Values from experiment

Experiment gives C9H10N2O3 (P-1, 48 atoms per cell, 100 K, diffraction) a conventional cell volume of 442 Å³.
Experiments find that UCu5 (AuBe5 type, F-43m, Z = 4) has a conventional cell volume of 349 Å³.
Experiment gives Zn (P63/mmc, 2 atoms per cell, 293 K) a conventional cell volume of 30 Å³.
Experiment gives Ga4GeO8 (C2/m, Z = 2, diffraction) a conventional cell volume of 282 Å³.
Experiments find that Fe3S (Cr3P type, I-4, 32 atoms per cell, 298 K) has a conventional cell volume of 377 Å³.
Experiment gives Sr3ZnPtO6 (R-3c, hexagonal axes, 66 atoms per cell, 293 K, diffraction) a conventional cell volume of 901 Å³.
Experiments find that AlN (wurtzite, P63mc, 4 atoms per cell, 298 K) has a conventional cell volume of 42 Å³.
Experiment gives Cr3Ir (Pm-3n, Z = 2, experimental value quoted from ICSD 102780) a conventional cell volume of 103 Å³.
Experiment gives OsSe2 (pyrite type, Pa-3, Z = 4, X-ray diffraction) a conventional cell volume of 210 Å³.
Experiment gives H4C5INO (P21/c, 48 atoms per cell, 295 K, diffraction) a conventional cell volume of 654 Å³.
Experiments find that MnTe2 (C2 (pyrite type), Pa-3, Z = 4, diffraction) has a conventional cell volume of 336 Å³.
Experiments find that V3Ni (A15, Pm-3n, Z = 2) has a conventional cell volume of 104 Å³.
Experiments find that NiH6Au2C4N6 (C2/c, Z = 4, 90 K, diffraction) has a conventional cell volume of 1060 Å³.
Experiments find that BI3 (P63/m, 8 atoms per cell, diffraction) has a conventional cell volume of 308 Å³.
Experiments find that Zn4Be3(SiO4)3S (genthelvite, P-43n, Z = 2) has a conventional cell volume of 534 Å³.
Experiment gives GaAg9Se6 (P213, 64 atoms per cell, diffraction) a conventional cell volume of 1380 Å³.
Experiments find that SrO (Fm-3m, 8 atoms per cell) has a conventional cell volume of 136 Å³.
Experiment gives CuGaS2 (chalcopyrite, I-42d, Z = 4, 298 K) a conventional cell volume of 301 Å³.
Experiments find that LaN (rocksalt (NaCl), Fm-3m, Z = 4) has a conventional cell volume of 148 Å³.
Experiment gives Li2AuSb (ordered Zintl phase, F-43m, Z = 4) a conventional cell volume of 267 Å³.
Experiment gives K2PbO3 (P63/mcm, Z = 4, diffraction) a conventional cell volume of 381 Å³.
Experiment gives AlMg3Pt2 (ordered NiTi2 type, Fd-3m, Z = 16) a conventional cell volume of 1640 Å³.
Experiment gives TlHoSe2 (α-NaFeO2 type, R-3m, hexagonal axes, 12 atoms per cell) a conventional cell volume of 349 Å³.
Experiments find that GdBe2B5O11 (Pna21, 76 atoms per cell, 293 K, diffraction) has a conventional cell volume of 749 Å³.